First-principles data

Formula & Space group & Case & Functional & Remark & Result \\
\hline
FeInZrS3 & Cmcm & - & r²SCAN & - & V_zz(Zr) 2.10 ×10²¹ V/m²; asymmetry parameter of the electric field gradient at Zr 0.24; magnitude of the Zr quadrupole coupling constant 8.95 MHz; position of the highest-frequency peak in the zirconium NQR spectrum 2.66 MHz \\
monoclinic La4 Rh2 Ru1 & C2/m, #12 & - & r²SCAN & - & critical temperature T_c (Coulomb pseudopotential μ* = 0.10) 0.39 K; critical temperature T_c (Coulomb pseudopotential μ* = 0.16) 0.00 K \\
Zr2Co2Sn & Cmmm & - & r²SCAN & - & magnitude of the Co quadrupole coupling constant 43.9 MHz; position of the highest-frequency peak in the cobalt NQR spectrum 8.56 MHz; V_zz(Sn) 15.7 ×10²¹ V/m²; asymmetry parameter of the electric field gradient at Sn 0.92 \\
Fm-3m Pd(110) on Pnma LaYO3(100) & - & - & r²SCAN+rVV10 & - & minimum interfacial distance 2.05 Å; interface dipole (ID) 1.00 eV \\
tetragonal Ba1 Ge6 Ir4 & I-42m, #121 & - & r²SCAN & - & calculated E_g^SOC 0.00 eV \\
Ca3WO6 & R-3 & at 300 K & r²SCAN & - & 50% thermal conductivity accumulation frequency at 100 nm grain size 71 1/cm; 90% thermal conductivity accumulation frequency at 100 nm grain size 211 1/cm \\
a-SnO2-In2O3 (molar ratio 69.3:30.7) & - & - & r²SCAN+rVV10 & a learned potential made the glass; this method failed its lab check; its conductivities tend to be low & thermal conductivity (Allen-Feldman, 300 K) 0.809 W/m-K; D_th at 300 K 0.329 mm²/s \\
RbMo3Se3 & P63/m & holes & HSE06 with spin–orbit coupling & - & S (300 K, doping 1e+18 cm⁻³) 0 μV/K; S (300 K, doping 1e+19 cm⁻³) 4 μV/K \\
YBi5 & Cmmm & - & r²SCAN+rVV10 & - & mean atoms-in-molecules (AIM) charge on Y 1.55 e; mean atoms-in-molecules (AIM) charge on Bi -0.31 e \\
orthorhombic Ba2 Ca2 H5 Rb1 S4 Sr2 & Ccce, #68 & - & PBEsol ΔSCF, scaled to measurement & - & estimated lowest 4f→5d absorption energy of Ce³⁺ 2.11 eV \\
monoclinic As2 P1 & Cm, #8 & - & r²SCAN+rVV10 & - & elastic constant C11 43.4 GPa; elastic constant C12 9.3 GPa; elastic constant C13 6.7 GPa; elastic constant C22 145 GPa; elastic constant C23 32.9 GPa; elastic constant C33 49.3 GPa \\
orthorhombic Ba2 P1 & Cmce, #64 & - & r²SCAN+rVV10 & - & out-of-plane distance between a layer's outermost nuclei 3.43 Å; interlayer distance in the bulk crystal 7.85 Å; min. interlayer contact length 5.03 Å \\
K2AuCuSe2 & C2/m & -1.5% biaxial strain in the (010) plane & r²SCAN & - & atomic volume 30.7 Å³/atom \\
orthorhombic Cu1 Hf1 S3 Tl1 & Pnma, #62 & - & HSE06 & - & calculated minimum direct band gap 1.60 eV \\
orthorhombic Au1 Pt1 Sn2 & Pmmn, #59 & - & r²SCAN & - & density of states at the Fermi energy including spin-orbit interaction 0.36 per eV per atom \\
zinc-blende ZnS & - & Na_Zn-Ag_Zn complex & HSE06 & the host may rearrange around Ag_Zn–Na_Zn(+1); shallow levels aren't counted & upper limit of the stable charge-state range 1 e \\
orthorhombic TaO2 (tantalum dioxide) & Pbca, #61 & at 600 K & r²SCAN & - & frequency at 50% cumulative lattice thermal conductivity 67 1/cm; frequency at 90% cumulative lattice thermal conductivity 248 1/cm \\
monoclinic F3 H1 Tl1 & C2/c, #15 & - & r²SCAN & - & minimum H–F interatomic distance 1.05 Å; minimum Tl–F interatomic distance 2.17 Å \\
orthorhombic Ag1 Al2 Li1 Se8 Sn2 & Imm2, #44 & - & r²SCAN & - & atomic volume 23.6 Å³/atom \\
trigonal Rb3CmV2O8 & P-3m1, #164 & - & r²SCAN & - & in-plane (ab) electron effective mass 1.6 mₑ; electron mass parallel to the c-axis 3.5 mₑ \\
PbN3I & P21/m & - & r²SCAN & - & calculated band gap 2.62 eV \\
triclinic C13H12BF2N3 & P-1, #2 & - & r²SCAN+rVV10 & - & effective mass of electrons 5.30 mₑ \\
orthorhombic Ca3 Sn2 Sr1 & Pmc2_1, #26 & - & r²SCAN & - & frequency ω of the strongest infrared-active mode 111 1/cm; intensity of the strongest infrared line 358 km/mol; ΣI_IR 1690 km/mol; highest infrared-active longitudinal optical mode frequency 207 1/cm \\
tetragonal F5 Pb2 Rb1 & I4/mmm, #139 & - & DD-r²SCANH & - & calculated band gap 6.46 eV \\